compound	symmetry	system	theory	calculated band gap [eV]	experiment
zinc-blende CdS	F-43m	+1% uniaxial strain along [110]	DFT-PBEsol	0.9	unstrained CdS (sphalerite, F-43m): band gap = 2.4 eV
Ba2YInSe5	#36	-	B3LYP	2.4	band gap = 2.31 eV (powder, diffuse reflectance)
Pt2Cu3Al5	#123	+3.6% uniaxial strain along [110]	r2SCAN-L	0.0	-
Ti2CAs(11-20) surface	#166	7.9 Å film	DFT-PBEsol	0.0	-
TlCdCl3	Pnma	-	DFT-HSE06	4.0	-
Ga2TeSe2	#109	-	DFT-r2SCAN	2.1	-
GaAlN2	#115	at 10 GPa	M05	5.3	-
Mg2ZnO3	R3m	-	DFT-HSE06	3.8	-
Th(SO4)2·9H2O	#11	-	DFT-HSE06	7.5	-
rock-salt cadmium telluride	#225	-0.75% biaxial strain in the (110) plane	DFT-HSE06	0.0	unstrained CdTe (F-43m): band gap = 1.56 eV (0 K)
Tl3LaCl6	#14	-	DFT-HSE06	4.8	-
V2MoMn	#123	-	DFT-PBEsol	0.0	-
HfSn2C3	#156	-	GLLB-SC	2.2	-
gadolinium gallium borate	#155	-	DFT-HSE06	6.7	-
BaAg2TiF8	#10	at 2 GPa	DFT-HSE06	3.6	-
Cs2Fe(SO4)2·2H2O	#2	-	DFT-HSE06	4.4	-
Tl2Mn2SnS6	#12	-	DFT-HSE06	0.0	-
RuWN2	#194	-	DFT-HSE06	0.0	-
TaIrP	#62	-	MS-PBEl	0.0	-
C7H7Cl2CuN7	#2	at 1.5 GPa	DFT-r2SCAN	0.8	-
MoO	P-1	no spin	DFT-r2SCAN	0.0	-
GaAl2Bi3	#44	on the lattice of GaAl2Sb3	DFT-HSE06	0.4	-
MgPuN2	#12	-	DFT-HSE06	1.9	-
zinc arsenide	#137	-	DFT-HSE06	0.6	Zn3As2 (phase not stated): band gap = 0.9 eV